Computed values

At the a Pourbaix diagram (r2SCAN+rVV10, with tabulated energies of ions and oxides) level, TcW18S35 [P3m1] (pH: 7) shows a Pourbaix decomposition energy at pH 7 and 1.23 V of 6.18 eV per atom, a fraction of atoms, not counting oxygen and hydrogen, that pass into solution or the gas phase at pH 7 and a potential of 1.23 V of 100 % and a PBR based on oxygen-containing solid products (pH 7, 1.23 V) of 0.0.